First-principles data

## Ho2Ge2O7 (space group Fd-3m), element: Ho
r2SCAN, harmonic, at constant volume results
r2SCAN harmonic phonon heat capacity at 298 K: 202 J/(mol K)
experimental value: Ho2Ge2O7 (P41212): heat capacity = 223.9 J/(mol K) (polycrystal, 298 K, DSC at 350-1000 K)

## C54 Si2Ti (space group Fddd)
r2SCAN, harmonic, at constant volume results
r2SCAN harmonic phonon heat capacity at 298 K: 63.9 J/(mol K)
experimental value: heat capacity = 65.5 J/(mol K) (298.15 K)

## trigonal Ag3O4P (space group P-3m1)
r2SCAN, harmonic, at constant volume results
r2SCAN harmonic phonon heat capacity at 298 K: 152.8 J/(mol K)
experimental value: Ag3O4P (P-43n): heat capacity = 37.5 cal/(mol K) (293 to 325 K)

## Ti3Ta2C4 (space group P-3m1)
r2SCAN, harmonic, at constant volume results
r2SCAN harmonic phonon heat capacity at 298 K: 161.1 J/(mol K)

## trigonal GeMg2O4 (space group P-3m1)
r2SCAN, harmonic, at constant volume results
r2SCAN harmonic phonon heat capacity at 298 K: 126.0 J/(mol K)

## CuHgBeAlTe4 (space group I-4)
r2SCAN, harmonic, at constant volume results
r2SCAN harmonic phonon heat capacity at 298 K: 185.6 J/(mol K)

## monoclinic NbTa2Te6 (space group C2/m)
r2SCAN+rVV10, harmonic, at constant volume results
r2SCAN harmonic phonon heat capacity at 298 K: 216.0 J/(mol K)

## orthorhombic As2K2P (space group Fmmm)
r2SCAN+rVV10, harmonic, at constant volume results
r2SCAN harmonic phonon heat capacity at 298 K: 118.0 J/(mol K)